- C5 Hf1 Si2 W2 (space group P3m1, no. 156), on the lattice of W2TiSi2C5: r2SCAN meta-GGA lowest zone-center optical phonon frequency (negative if imaginary) -35.86 1/cm
- Ag4 Au3 (space group Immm, no. 71): EAM (force field) lowest zone-center optical phonon frequency (negative if imaginary) 34.82 1/cm
- Mg1 O4 Zn3 (space group R-3m, no. 166): DFT (PBEsol) lowest zone-center optical phonon frequency (negative if imaginary) 97.45 1/cm, average lattice thermal conductivity at 300 K 6.273 W m-1 K-1, lattice thermal conductivity perpendicular to the c axis at 300 K 6.875 W m-1 K-1, c-axis κ_lat at 300 K 5.069 W m-1 K-1, average κ_L at 300 K (isotopically pure) 6.363 W m-1 K-1
- Br2 Cl4 K2 Mn1 (space group I4/mmm, no. 139), +2.4% biaxial strain in the (001) plane: MACE-MPA-0 (machine-learned potential) lowest zone-center optical phonon frequency (negative if imaginary) -29.34 1/cm
- As3 In5 Sb2 (space group I-4m2, no. 119): r2SCAN meta-GGA lowest zone-center optical phonon frequency (negative if imaginary) 35.83 1/cm, average lattice thermal conductivity at 300 K 10.86 W m-1 K-1, lattice thermal conductivity perpendicular to the c axis at 300 K 12.31 W m-1 K-1, average κ_L at 300 K (isotopically pure) 10.89 W m-1 K-1
- CaTi2O4-type MgAl2O4: r²SCAN+D3(BJ)-ATM lowest zone-center optical phonon frequency (negative if imaginary) 119.5 1/cm, relative permittivity ε_r (electronic contribution, averaged over directions) 3.083, orientationally averaged refractive index in the long-wavelength limit 1.756 [experiment: MgAl2O4 (Fd-3m): electronic permittivity = 3 (square of refractive index), refractive index = 1.718 (powder, at 589 nm, grain immersion)]
- Cr1 Pt4 V1 (space group Pmmm, no. 47): r2SCAN meta-GGA (remark: doubtful) lowest zone-center optical phonon frequency (negative if imaginary) 63.84 1/cm
- In2 Lu1 S2 Te2 (space group Cm, no. 8): PET-OMAD-S (machine-learned potential) lowest zone-center optical phonon frequency (negative if imaginary) 16.38 1/cm
- Cd2 Hg1 S1 Se2 (space group Cmc21, no. 36): PET-MAD-S 1.6 (machine-learned potential) lowest zone-center optical phonon frequency (negative if imaginary) 27.58 1/cm
- Ta2 V5 (space group I4/mmm, no. 139), on the lattice of Ta2Nb5: PET-OMAD-S (machine-learned potential) lowest zone-center optical phonon frequency (negative if imaginary) 30.33 1/cm
- ScAlN2 (space group R3m), +1% biaxial strain in the (0001) plane: DFT (PBEsol) lowest zone-center optical phonon frequency (negative if imaginary) 167.3 1/cm, average lattice thermal conductivity at 300 K 69.01 W m-1 K-1, lattice thermal conductivity perpendicular to the c axis at 300 K 79.87 W m-1 K-1, c-axis κ_lat at 300 K 47.30 W m-1 K-1, average κ_L at 300 K (isotopically pure) 69.06 W m-1 K-1
- Nb1 W2 (space group Cmcm, no. 63): r2SCAN meta-GGA lowest zone-center optical phonon frequency (negative if imaginary) 123.0 1/cm
- CuGa3P2Se2 (space group P-4m2): DFT (PBEsol) lowest zone-center optical phonon frequency (negative if imaginary) 56.82 1/cm
- Al1 Co1 Ni1 Ti1 (space group F-43m, no. 216), at 8 GPa: BEEF-vdW lowest zone-center optical phonon frequency (negative if imaginary) 176.2 1/cm
- scheelite-type CaWO4, +1% uniaxial strain along [001]: DFT (PBEsol) lowest zone-center optical phonon frequency (negative if imaginary) 74.60 1/cm, relative permittivity ε_r (electronic contribution, averaged over directions) 3.908, orientationally averaged refractive index in the long-wavelength limit 1.977, Δn (n_e − n_o) 0.022 [experiment: unstrained CaWO4 (scheelite, I41/a): electronic permittivity = 3.75 (along c), refractive index = 1.918 (at 589 nm), size of the birefringence = 0.017 (single crystal, natural gem mineral)]
- YLu3O8 (space group Cm): DFT (PBEsol) lowest zone-center optical phonon frequency (negative if imaginary) 97.24 1/cm
- Ag4 Br5 Na1 (space group I4/mmm, no. 139), +0.8% biaxial strain in the (001) plane: GFN1-xTB (tight binding) lowest zone-center optical phonon frequency (negative if imaginary) 15.48 1/cm
- Lu1 O6 Sc1 Y2 (space group P3m1, no. 156): DFT (PBEsol) lowest zone-center optical phonon frequency (negative if imaginary) 75.78 1/cm, relative permittivity ε_r (electronic contribution, averaged over directions) 4.710, orientationally averaged refractive index in the long-wavelength limit 2.170, Δn (n_e − n_o) -0.053
- Br2 I2 Mn1 Pb1 (space group C2/m, no. 12), on the lattice of PbCdBr2I2: r²SCAN+D3(BJ) lowest zone-center optical phonon frequency (negative if imaginary) 40.31 1/cm
- TaMoCo5Cu (space group P4/mmm): DFT (PBEsol) lowest zone-center optical phonon frequency (negative if imaginary) 141.0 1/cm
- Ir1 V7 (space group I4/mmm, no. 139): PET-OMat-S (machine-learned potential) lowest zone-center optical phonon frequency (negative if imaginary) 148.0 1/cm
- Cl1 Li1 O2 (space group Cmcm, no. 63): DFT (PBEsol) (remark: doubtful: two programs disagree under PBEsol) lowest zone-center optical phonon frequency (negative if imaginary) 50.23 1/cm
- Ge1 Mo1 O2 (space group C2/m, no. 12), -3% biaxial strain in the (010) plane: DFT-LDA lowest zone-center optical phonon frequency (negative if imaginary) 66.06 1/cm
- wurtzite BP (space group P63mc): r2SCAN meta-GGA lowest zone-center optical phonon frequency (negative if imaginary) 224.8 1/cm, average lattice thermal conductivity at 300 K 401.8 W m-1 K-1, lattice thermal conductivity perpendicular to the c axis at 300 K 425.3 W m-1 K-1, c-axis κ_lat at 300 K 354.7 W m-1 K-1, average κ_L at 300 K (isotopically pure) 436.2 W m-1 K-1 [experiment: BP (F-43m): thermal conductivity = 490 W/(m K), thermal conductivity = 350 W/(m K) (300 K)]